First-principles data

With LC-ωPBE, we obtain for C6H8Al2O4 (P-1) (at 4.5 GPa) a calculated VBM–CBM gap of 8.72 eV.

Experimentally, GaTe (C2/m) has a band gap of 1.67 eV (optical absorption and photoluminescence). With HSE, we obtain for GaTe (P-3m1) a calculated VBM–CBM gap of 0.99 eV.